{"compound": "monoclinic BiScO₃", "space_group": "Cc, monoclinic", "method": "PBEsol", "lattice constant a [Å]": 9.826, "lattice constant b [Å]": 5.782, "lattice constant c [Å]": 10.01, "density [g/cm³]": 7.440, "mean distance to the nearest neighbour [Å]": 2.103, "β of the conventional cell [°]": 108.5}
{"compound": "trigonal CeLi₂N₂", "space_group": "P3̄m1, trigonal", "experiment": "a = 3.557, c = 5.496 Å", "method": "r²SCAN", "lattice constant a [Å]": 3.570, "lattice constant c [Å]": 5.431, "density [g/cm³]": 5.042, "mean distance to the nearest neighbour [Å]": 2.116}
{"compound": "monoclinic Sn₃MoS₆Se₂", "space_group": "C2/m, monoclinic", "system": "under 1 GPa pressure", "method": "r²SCAN", "lattice constant a [Å]": 12.68, "lattice constant b [Å]": 7.466, "lattice constant c [Å]": 7.268, "density [g/cm³]": 4.726, "mean distance to the nearest neighbour [Å]": 2.515, "shortest distance from Sn to its first shell of neighbours [Å]": 2.586}
{"compound": "ReSeTe", "space_group": "P-1", "method": "rev-vdW-DF2", "lattice constant a [Å]": 6.848, "lattice constant b [Å]": 7.022, "lattice constant c [Å]": 7.037, "density [g/cm³]": 9.200, "mean distance to the nearest neighbour [Å]": 2.552}
{"compound": "orthorhombic Ca₄Cs₄AsPSb₂", "space_group": "Aem2, orthorhombic", "system": "under 3 GPa pressure", "method": "r²SCAN", "lattice constant a [Å]": 10.22, "lattice constant b [Å]": 10.22, "lattice constant c [Å]": 16.41, "density [g/cm³]": 4.035, "mean distance to the nearest neighbour [Å]": 3.146, "shortest distance from Cs to its first shell of neighbours [Å]": 3.596}
{"compound": "orthorhombic Ti₂CaO₄", "space_group": "Cmcm, orthorhombic", "system": "+0.5% (001) biaxial strain", "experiment": "Ti2CaO4 (Cmcm): a = 3.136, b = 9.727, c = 9.976 Å (diffraction, on the paper's own axes)", "method": "r²SCAN", "lattice constant a [Å]": 3.096, "lattice constant b [Å]": 9.776, "lattice constant c [Å]": 10.01, "density [g/cm³]": 4.380, "mean distance to the nearest neighbour [Å]": 2.048, "shortest distance from Ti to its first shell of neighbours [Å]": 1.964}
{"compound": "BeCu4S5", "space_group": "R3m", "system": "-1% biaxial strain in the (11-20) plane", "method": "r²SCAN", "lattice constant a [Å]": 3.559, "lattice constant c [Å]": 44.69, "density [g/cm³]": 4.258, "mean distance to the nearest neighbour [Å]": 2.185, "shortest distance from S to its first shell of neighbours [Å]": 2.107, "longest distance from S to its first shell of neighbours [Å]": 2.276}
{"compound": "tetragonal CoCaSi", "space_group": "P4/nmm, tetragonal", "experiment": "a = 3.977, c = 7.089 Å (X-ray diffraction)", "method": "PBEsol", "lattice constant a [Å]": 3.865, "lattice constant c [Å]": 7.287, "density [g/cm³]": 3.877, "mean distance to the nearest neighbour [Å]": 2.500, "mean distance from Si to its 4 nearest neighbours [Å]": 2.265}
{"compound": "tetragonal Ir₃MoZr₄", "space_group": "I4/mmm, tetragonal", "system": "Ru substituting for Ir (site 2 of 2), 1/12 substitution", "method": "r²SCAN", "lattice constant a [Å]": 4.682, "lattice constant c [Å]": 13.00, "mean distance from the doped site to its 8 nearest neighbours [Å]": 2.845, "change in volume per atom [%]": -0.148}
{"compound": "MoOBr2", "space_group": "C2/m", "system": "at 4 GPa", "method": "r2SCAN+rVV10", "lattice constant a [Å]": 12.95, "lattice constant b [Å]": 3.746, "lattice constant c [Å]": 6.732, "density [g/cm³]": 5.743, "mean distance to the nearest neighbour [Å]": 2.215, "shortest distance from O to its first shell of neighbours [Å]": 1.873}
{"compound": "gamma-GaSe", "space_group": "R3m, rhombohedral", "system": "Pt substituting for Ga (site 1 of 2), 1/14 substitution", "method": "r2SCAN+D3(BJ)", "lattice constant a [Å]": 3.782, "lattice constant c [Å]": 23.64, "mean distance from the doped site to its 4 nearest neighbours [Å]": 2.432, "change in volume per atom [%]": -0.505}
{"compound": "hexagonal YSH", "space_group": "P6̄m2, hexagonal", "system": "-0.8% (112̄0) biaxial strain", "method": "r²SCAN", "lattice constant a [Å]": 3.725, "lattice constant c [Å]": 3.717, "density [g/cm³]": 4.509, "mean distance to the nearest neighbour [Å]": 2.377, "shortest distance from S to its first shell of neighbours [Å]": 2.835, "longest distance from S to its first shell of neighbours [Å]": 2.853}
{"compound": "monoclinic NiSbSe₄", "space_group": "C2/m, monoclinic", "system": "under 1 GPa pressure", "method": "r2SCAN+rVV10", "lattice constant a [Å]": 11.49, "lattice constant b [Å]": 3.670, "lattice constant c [Å]": 6.320, "density [g/cm³]": 6.292, "mean distance to the nearest neighbour [Å]": 2.469, "shortest distance from Se to its first shell of neighbours [Å]": 2.414}
{"compound": "LaCuO3", "space_group": "R-3c", "system": "Ca substituting for La, 1 in 8", "method": "r²SCAN", "lattice constant a [Å]": 5.461, "lattice constant c [Å]": 13.15, "mean distance from the doped site to its 9 nearest neighbours [Å]": 2.649, "change in volume per atom [%]": -1.059}
{"compound": "trigonal Cr₂Mo₃W₃N₈", "space_group": "P3m1, trigonal", "method": "PBEsol", "lattice constant a [Å]": 2.804, "lattice constant c [Å]": 22.16}
{"compound": "monoclinic Tl₅F₃Br₂", "space_group": "C2/m, monoclinic", "system": "S substituting for Br, 16.7% S substitution", "method": "PBEsol", "lattice constant a [Å]": 14.36, "lattice constant b [Å]": 4.261, "lattice constant c [Å]": 9.845, "mean distance from the doped site to its 7 nearest neighbours [Å]": 3.131, "change in volume per atom [%]": -5.713}
{"compound": "monoclinic Ni₃Ta", "space_group": "P2₁/m, monoclinic", "experiment": "a = 4.532, b = 5.125, c = 8.632 Å (quoted cell, on the paper's own axes)", "method": "r2SCANh", "lattice constant a [Å]": 4.487, "lattice constant b [Å]": 5.053, "lattice constant c [Å]": 8.538, "cell angle β [degrees]": 101.02}
{"compound": "tetragonal Al₄Co₆NbTa", "space_group": "I4/mmm, tetragonal", "method": "r²SCAN", "lattice constant a [Å]": 3.937, "lattice constant c [Å]": 18.77, "density [g/cm³]": 8.397, "mean distance to the nearest neighbour [Å]": 2.476, "shortest distance from Ta to its first shell of neighbours [Å]": 2.671, "longest distance from Ta to its first shell of neighbours [Å]": 2.784}
{"compound": "6R-TaS2", "space_group": "R3m", "system": "-1.6% uniaxial strain along [1-100]", "experiment": "unstrained TaS2 (6R, R3m): a = 3.34 Å; unstrained TaS2 (phase not stated): density = 6.86 g/cm³", "method": "r2SCAN+D3(BJ)", "lattice constant a [Å]": 3.306, "lattice constant c [Å]": 35.79, "density [g/cm³]": 7.137, "mean distance to the nearest neighbour [Å]": 2.452, "shortest distance from Ta to its first shell of neighbours [Å]": 2.450, "longest distance from Ta to its first shell of neighbours [Å]": 2.472}
{"compound": "monoclinic Mg₈SeSTe₆", "space_group": "Pm, monoclinic", "system": "under uniaxial strain of -2% in the [010] direction", "method": "HSE06", "lattice constant a [Å]": 7.268, "lattice constant b [Å]": 8.748, "lattice constant c [Å]": 7.788, "density [g/cm³]": 3.592, "mean distance to the nearest neighbour [Å]": 2.621, "shortest distance from Se to its first shell of neighbours [Å]": 2.577}
{"compound": "rhombohedral CrVTi₃N₅", "space_group": "R3m, rhombohedral", "method": "PBEsol", "lattice constant a [Å]": 2.954, "lattice constant c [Å]": 35.45, "density [g/cm³]": 5.887, "mean distance to the nearest neighbour [Å]": 2.065}
{"compound": "Sr(OH)2", "space_group": "Pnma", "method": "SCAN", "lattice constant a [Å]": 9.780, "lattice constant b [Å]": 3.900, "lattice constant c [Å]": 6.001}
{"compound": "tetragonal Ni₂HfSi₂", "space_group": "I4/mmm, tetragonal", "system": "under uniaxial strain of -1% in the [110] direction", "method": "r²SCAN", "lattice constant a [Å]": 3.706, "lattice constant c [Å]": 9.653, "density [g/cm³]": 8.821, "mean distance to the nearest neighbour [Å]": 2.364, "shortest distance from Si to its first shell of neighbours [Å]": 2.244, "longest distance from Si to its first shell of neighbours [Å]": 2.295}
{"compound": "monoclinic GaIn₂P₂As", "space_group": "Cm, monoclinic", "system": "Ge substituting for P (site 2 of 4), 1/12 substitution", "method": "r²SCAN", "lattice constant a [Å]": 18.04, "lattice constant b [Å]": 4.105, "lattice constant c [Å]": 8.266, "mean distance from the doped site to its 4 nearest neighbours [Å]": 2.566, "change in volume per atom [%]": 0.597}